Calculated properties

Q: What does r2SCAN give for Hf3Al (space group P6_3/mmc)?
A: The intensity reflection coefficient at 450 nm is 51 %, the intensity reflection coefficient at 550 nm is 50 %, the intensity reflection coefficient at 633 nm is 51 % and the intensity reflection coefficient at 650 nm is 53 %.

Task: estimate the r2SCAN result for RaYbAgS3 (space group C2/m).
Answer: electric field gradient V_zz at Ag -3.58 ×10²¹ V/m², electric field gradient asymmetry η at the silver nucleus 0.47, electric field gradient V_zz at Ra -8.65 ×10²¹ V/m² and electric field gradient asymmetry η at the radium nucleus 0.13

Q: What does r2SCAN give for K4P4O8N4H4·4H2O (space group P2_1/c)?
A: The energy offset between the first and second valence bands is 0.00 eV.

Task: estimate the HSE06 result for Zn5CdGeO8 (space group Immm) (in the unit cell of Zn5CdSnO8).
Answer: theoretical minimum direct band gap 2.175 eV and median optical transition energy 10.06 eV

Task: estimate the PBEsol result for Co3Ni8 (space group C2/m).
Answer: lattice constant a 7.786 angstrom, cell length b 3.451 angstrom, unit-cell parameter c 8.801 angstrom, theoretical density 9.389 g/cm^3, mean nearest-neighbour distance 2.434 angstrom and lattice angle β of the conventional cell 104.8 degrees

Task: estimate the LAK result for Na2MnGe2Se6 (space group I4/mcm).
Answer: formation energy from the elements -0.75 eV per atom

Task: estimate the r2SCAN result for Mn3Ir (space group P4/mmm).
Answer: plasma frequency 3.52 eV, rms Fermi velocity ⟨v_F²⟩^(1/2) 3.83 ×10⁵ m/s, interconnect figure of merit ρλ 16.1 ×10⁻¹⁶ Ω m², ω_p,min 3.17 eV, maximum Drude plasma frequency 3.69 eV and ρ_0λ along the best axis 15.1 ×10⁻¹⁶ Ω m²

Q: What does phonons alone in r2SCAN, at 300 K give for Ca4LaN3 (space group R-3m) (spin-orbit: if heavy)?
A: The phonon-limited electrical resistivity at 300 K (r2SCAN, including any spin-orbit correction) is 14.40 μΩ·cm and the electron λ_mfp (300 K, r2SCAN, any SOC correction applied) is 29.2 nm.

Task: estimate the r2SCAN result for Y3AgAu2In3 (space group P-62m).
Answer: ε″ (interband, 0.5 eV) 14, ε″ (interband, 0.75 eV) 16, ε″ (interband, 1 eV) 45, ε″ (interband, 1.25 eV) 46, ε″ (interband, 1.5 eV) 29 and ε″ (interband, 2 eV) 22

Task: estimate the r2SCAN result for Rb2Hf(PO4)2 (space group P-3).
Answer: theoretical bandgap energy 5.56 eV

Task: estimate the r2SCAN + SOC result for Ag5SbS4 (space group Immm).
Answer: E_g (r2SCAN+SOC) 0.08 eV
Experiment gives Ag5SbS4 (stephanite, Cmc21) a band gap of 1.62 eV (powder, diffuse reflectance spectroscopy).

Q: What does r2SCAN give for V3C (space group Cmcm)?
A: The total magnetic moment per atom is 0.00 μB per atom.

Task: estimate the r2SCAN result for SrPtGe2 (space group R-3m).
Answer: ε″ (interband, 0.5 eV) 18, ε″ (interband, 0.75 eV) 9.2, ε″ (interband, 1 eV) 21, ε″ (interband, 1.25 eV) 20, ε″ (interband, 1.5 eV) 16 and ε″ (interband, 2 eV) 13

Q: What does r2SCAN+rVV10 give for SrPb3Br8 (space group R-3m)?
A: The m*_DOS (electrons) is 2.0 m_0, the N_C (300 K) is 6.9e+19 cm^-3, the CB1–CB2 separation is 0.52 eV, the effective mass of holes is 1.4 m_0, the effective hole mass for density of states calculations is 3.4 m_0 and the N_v at 300 K is 1.6e+20 cm^-3.

Task: estimate the PET-OMAD-S (machine-learned potential) result for Lu2ZrN3 (space group P-3m1) (remark: without LO-TO splitting).
Answer: highest-frequency Γ mode without LO–TO splitting 612 cm^-1

Q: What does r2SCAN give for Ti2RhPd (space group P4/mmm)?
A: The modulus of rigidity (G) is 64.1 GPa, the tensile modulus is 172 GPa, the Poisson's ratio is 0.34, the theoretical density is 8.38 g/cm^3, the bulk modulus B is 181 GPa and the universal anisotropy index (5G_V/G_R + K_V/K_R − 6) is 0.59.

Task: estimate the r2SCAN+rVV10 shifted to the HSE06 gap result for orthorhombic Ga2Se3.
Answer: theoretical onset energy in excess of the band gap E_g 0.46 eV, energy at which direct absorption first reaches 10 per micrometre 3.43 eV, direct absorption coefficient at 589 nm 1.1 per μm and theoretical maximum power conversion efficiency of a 0.5 μm thick solar cell from direct absorption 18.7 %

Task: estimate the r2SCAN+rVV10 result for CsSbS2 (space group C2/c).
Answer: volume 35.5 A^3/atom
When CsSbS2 (P21/c) is measured, the volume is 32.64 Å³/atom (diffraction).

Q: What does MACE-MPA-0 (machine-learned potential) give for Sr2Ir2AlSi (space group P4mm) (-1.5% (001) biaxial strain)?
A: The lowest q = 0 optical phonon frequency ν_opt (minus sign if imaginary) is 89.15 cm^-1.

Q: What does the study of doping limits (r2SCAN, against HSE06's band edges) give for Tm2O2S (space group P-3m1)?
A: The n-type pinning energy below the CBM is -0.54 eV and the p-type dopability limit above the valence band edge is -0.08 eV.

Q: What does PBEsol give for CsKLi2ZrSe4 (space group P2)?
A: The lowest q = 0 optical phonon frequency ν_opt (minus sign if imaginary) is 23.41 cm^-1, the mean electronic dielectric constant ε_∞ is 4.244 and the n_∞ (orientational average) is 2.060.

Task: estimate the r2SCAN+U result for ZnMnFe4O8 (space group F-43m).
Answer: total magnetic moment per atom 1.07 μB per atom
As measured, Mn0.5Zn0.5Fe2O4 (alloy, spinel, Fd-3m) has a saturation moment per atom of 1 μB.

Task: estimate the vdW-DF3-opt1 result for Pb at the As position (4-fold site) in Ca2Cu4GeAs3 (space group C222) (on 1 of 9 sublattice sites).
Answer: density of states within about 0.4 eV of the Fermi energy 0.275 states/eV per atom

Task: estimate the r2SCAN shifted to the HSE06 gap result for FrTbO2 (space group P6_3/mmc).
Answer: refractive index n (λ → ∞) 1.98, high-frequency dielectric constant 3.92, index of refraction at 589 nm 2.02, static electronic birefringence 0.071, Δn at 589 nm 0.071 and Abbe no. 35

Task: estimate the HSE06 + SOC result for valence-band holes in Ge2As2Te5 (space group P-3m1).
Answer: thermoelectric power (TEP) at 600 K with doping of 1e+18 per cubic centimetre 126 μV/K, thermoelectric power (TEP) at 600 K with doping of 1e+19 per cubic centimetre 394 μV/K, thermoelectric power (TEP) at 600 K with doping of 1e+20 per cubic centimetre 241 μV/K and thermoelectric power (TEP) at 600 K with doping of 1e+21 per cubic centimetre 73 μV/K

Task: estimate the HSE06 result for Hf3GeO8 (space group P-43m).
Answer: theoretical bandgap energy 6.10 eV

Task: estimate the r2SCAN result for Y7Rh2Te2 (space group Imm2).
Answer: electric field gradient V_zz at Rh 11.7 ×10²¹ V/m² and electric field gradient asymmetry η at the rhodium nucleus 0.40

Q: What does r2SCAN+rVV10 give for La2MgS4 (space group Pnma)?
A: The u_rms(La) along a at 298 K is 0.111 angstrom, the La rms displacement from equilibrium along b, ⟨u_b²⟩^(1/2), at 298 K is 0.102 angstrom, the root mean square atomic displacement (La, ∥ c, 298 K) is 0.111 angstrom, the u_rms(Mg) along a at 298 K is 0.134 angstrom, the Mg rms displacement from equilibrium along b, ⟨u_b²⟩^(1/2), at 298 K is 0.132 angstrom and the root mean square atomic displacement (Mg, ∥ c, 298 K) is 0.096 angstrom.

Task: estimate the r2SCAN result for Sr3Cu2Ge4 (space group C2/m).
Answer: volume 23.8 A^3/atom

Q: What does r2SCAN give for Cs2PtH6 (space group Fm-3m)?
A: The ratio of bulk to shear moduli (K/G) is 2.57, the longitudinal sound velocity is 2.23 km/s, the speed of sound (transverse waves) is 1.13 km/s, the mean sound velocity v_m is 1.27 km/s, the Debye temperature is 139 K and the minimum phonon thermal conductivity is 0.34 W/m·K.

Task: estimate the r2SCAN result for Lu4MnS7 (space group Cm).
Answer: m*_DOS (electrons) 0.71 m_0, N_C (300 K) 1.5e+19 cm^-3, splitting between the lowest CB and the next like-spin CB 0.56 eV, effective mass of holes 2.8 m_0, effective hole mass for density of states calculations 5.8 m_0 and N_v at 300 K 3.5e+20 cm^-3

Q: What does HSE06 + SOC give for conduction-band electrons in double perovskite NaBa2ReO6?
A: The thermoelectric power (TEP) at 600 K with doping of 1e+18 per cubic centimetre is -691 μV/K, the thermoelectric power (TEP) at 600 K with doping of 1e+19 per cubic centimetre is -493 μV/K, the thermoelectric power (TEP) at 600 K with doping of 1e+20 per cubic centimetre is -297 μV/K and the thermoelectric power (TEP) at 600 K with doping of 1e+21 per cubic centimetre is -120 μV/K.